Task: estimate the r²SCAN+rVV10 with HSE06 band edges result for a Se-on-S antisite defect (Se_S) in HgCd2SeS2 (Cmc21, no. 36) (in the growth limit that most favours this defect).
Answer: formation energy with Fermi level in mid gap 0.03 eV

Q: What does DFT-r2SCAN give for TbRuSi (Pnma)?
A: The absorption of a small sphere in water (400 to 700 nm) is 13 μm²/μm³ and the absorption of a small sphere in water (700 to 1350 nm) is 5.4 μm²/μm³.

Q: What does PET-MAD-S 1.6 (machine-learned potential) give for titanium (Ti) (P6/mmm, no. 191) (uniaxial [1-100] strain of -2.4%)?
A: The lowest optical phonon at the zone centre (negative if imaginary) is 138.0 cm⁻¹.

Task: estimate the DFT-r2SCAN result for the diamond (111)–Nb3In interface.
Answer: interface energy 3.32 J/m²

Task: estimate the DFT-r2SCAN result for the (1 0 0) surface of LuMnSiO5 (C2/c, no. 15).
Answer: surface ionization energy 6.04 eV

Task: estimate the vdW-DF result for TaWN (P3m1, no. 156).
Answer: density of states within about 0.2 eV of the Fermi level 0.599 states/eV per atom and mean Fermi velocity 6.084 10⁵ m/s

Task: estimate the PET-OMat-S (machine-learned potential) result for BaPdCuSi (R3m, no. 160).
Answer: volume 22.7 Å³/atom

Q: What does DFT-r2SCAN give for Ni2CuZn (Cm, no. 8)?
A: The colour CIELAB (L*) is 81, the colour CIELAB (a*) is 1, the colour CIELAB (b*) is 4 and the colour CIELAB (C*) is 4.

Task: estimate the DFT-r2SCAN result for CaNi2In5 (Immm, no. 71).
Answer: quadrupole coupling size (Ni) 2.52 MHz and highest NQR line (Ni) 1.33 MHz

Task: estimate the r²SCAN+rVV10 result for sodium diselenide (Na2Se2) (P63/mmc, no. 194).
Answer: highest mode slope 2.9 cm-1/GPa, highest mode Gruneisen parameter 0.31, least Gruneisen parameter of modes from 50 cm-1 0.27 and bulk modulus 26 GPa

Task: estimate the PBEsol+DMFT result for CuMoO4-III (P-1) (remark: not the ground state).
Answer: largest lasting moment of a d shell in the paramagnet 0.877 μB and largest instantaneous moment of a d shell 0.966 μB

Task: estimate the r²SCAN+U result for K2SrFeO4 (I-4, no. 82).
Answer: field gradient Vzz (Sr) 5.30 ×10²¹ V/m², field gradient's asymmetry (Sr) 0.01, quadrupole coupling size (Sr) 39.1 MHz, highest NQR line (Sr) 6.51 MHz, field gradient Vzz (Fe) 7.04 ×10²¹ V/m² and field gradient's asymmetry (Fe) 0.00

Q: What does DFT-r2SCAN give for Y3Ni3In (Cmcm, no. 63)?
A: The mean Bader basin volume (Y) is 16.8 Å³, the mean Bader basin volume (Ni) is 21.4 Å³ and the mean Bader basin volume (In) is 25.7 Å³.

Q: What does DFT-r2SCAN give for Sc2Pd9Pt (P4/mmm, no. 123)?
A: The plasma frequency is 3.70 eV, the rms Fermi velocity is 3.51 ×10⁵ m/s, the resistivity times mean free path is 15.6 ×10⁻¹⁶ Ω m², the lowest plasma frequency is 2.40 eV, the highest plasma frequency is 4.20 eV and the resistivity times mean free path along best axis is 12.8 ×10⁻¹⁶ Ω m².

Q: What does HISS give for Ta3NbRe2 (P4/mmm)?
A: The volume is 16.7 Å³/atom.

Q: What does DFT-r2SCAN give for NiAl8Si7O28 (P1, no. 1)?
A: The volume is 10.7 Å³/atom.

Task: estimate the DFT-HSE06 result for barium aluminum niobate (Ba2AlNbO6) (R-3m, no. 166).
Answer: computed band gap 4.22 eV

Q: What does r²SCAN+rVV10, for the best-conducting or the mean polarisation give for InW2O6 (Fm-3m, no. 225)?
A: The energy of the lowest plasmon for the best-conducting or the mean polarisation is 2.45 eV.

Measurements on BaMoO4 (scheelite, I41/a) find a density of 4.975 g/cm³ and a bulk modulus of 56 GPa (high-pressure synchrotron powder X-ray diffraction).
Q: What does DFT-r2SCAN give for barium molybdate (BaMoO4) (I41/amd, no. 141)?
A: The shear modulus is 13.1 GPa, the Young's modulus is 36.6 GPa, the Poisson ratio is 0.39, the density is 4.30 g/cm³, the hydrostatic bulk modulus is 54.9 GPa and the universal anisotropy index is 29.

Task: estimate the DFT-r2SCAN result for sodium yttrium carbonate (NaY(CO3)2) (C2/c, no. 15).
Answer: mean Bader basin volume (Na) 9.4 Å³, mean Bader basin volume (Y) 12.0 Å³, mean Bader basin volume (C) 3.2 Å³ and mean Bader basin volume (O) 15.7 Å³

Q: What does HSE06+SOC give for the interface of HgCdS (Hg fraction 0.3125) with HgZnSe (Hg fraction 0.4375), pseudomorphic on InP(001)?
A: The electron barrier from the first layer into the second is 0.031 eV, the hole barrier from the first layer into the second is -0.518 eV, the computed first layer's gap is 1.474 eV and the computed second layer's gap is 0.986 eV.

In experiments on SnO2 (P42/mnm), the refractive index is 1.997 (cassiterite, single crystal, at 589 nm, in the basal plane, 298 K) and the refractive index is 2.093 (cassiterite, single crystal, at 589 nm, along c, 298 K).
Task: estimate the r²SCAN shifted to the HSE06 gap result for rutile SnO2 (P42/mnm).
Answer: refractive index at 589 nm (across c) 1.95 and refractive index at 589 nm (along c) 2.02

Q: What does DFT-HSE06 give for bismuth metasilicate (Bi2SiO5) (Pnma, no. 62)?
A: The computed least direct gap is 4.31 eV, the computed band gap with spin-orbit coupling is 3.41 eV and the computed least direct gap with spin-orbit coupling is 3.98 eV.

Task: estimate the DFT-r2SCAN result for Y4AsPS2 (P2/m, no. 10).
Answer: nearest neighbours (Y–P) 2.78 Å, nearest neighbours (Y–S) 2.82 Å and nearest neighbours (Y–As) 2.83 Å

Measurements on undoped YN (Fm-3m) find a band gap of 1.5 eV.
Q: What does DFT-HSE06 give for Y-site Ru (Ru_Y) in rock-salt yttrium nitride (Fm-3m, no. 225) (Ru doping level: 12.5%) (remark: doubtful: the run may have ended in a false, metastable or unconverged electronic or spin state)?
A: The computed widest gap near the Fermi level is 1.546 eV and the computed gap between filled and empty levels is 0.000 eV.

Task: estimate the DFT-r2SCAN result for NiPt2Zn4 (R-3m, no. 166).
Answer: mean Bader charge (Ni) 0.07 e, mean Bader charge (Pt) -1.07 e and mean Bader charge (Zn) 0.52 e

Task: estimate the DFT-r2SCAN result for Er6Zn23Ge (Fm-3m, no. 225).
Answer: unscreened plasma energy of free electrons 3.46 eV, lowest plasmon 13.30 eV, plasmonic quality −ε1/ε2 at 633 nm 0.15, sunlight absorbed by an opaque piece 36 %, daylight through a 10 nm film 20 % and mean interband ε2 from 800 to 2500 nm 51

Task: estimate the DFT-r2SCAN result for ScNi4Ga2Al (R-3m, no. 166).
Answer: reflectance (450 nm) 42 %, reflectance (550 nm) 49 %, reflectance (633 nm) 50 % and reflectance (650 nm) 50 %

Q: What does DFT-r2SCAN give for Al3NPAs (Imm2) (at 10 GPa)?
A: The volume is 15.7 Å³/atom.

When unstrained Pt3Al (phase not stated) is measured, the density is 17.453 g/cm³ (X-ray).
Q: What does DFT-r2SCAN give for L12 Pt3Al (+1.6% isotropic strain within the (110) plane)?
A: The density is 16.93 g/cm³, the mean distance to the nearest neighbour is 2.717 Å, the shortest distance from Pt to its first shell of neighbours is 2.717 Å, the longest distance from Pt to its first shell of neighbours is 2.795 Å and the strain normal to the (110) plane is -1.253 %.

In experiments on S (Fddd), the cohesive energy is 2.85 eV per atom (0 K). In experiments on S (α, Fddd), the density is 2.06 g/cm³.
Task: estimate the r²SCAN+rVV10 result for sulfur (S) (C2221, no. 20).
Answer: energy above hull 29 meV/atom, cohesive energy 3.05 eV/atom and density 2.15 g/cm³

Task: estimate the DFT-r2SCAN result for La2NiSb4 (P-4m2).
Answer: plasma energy (a) 4.3 eV and plasma energy (c) 1.1 eV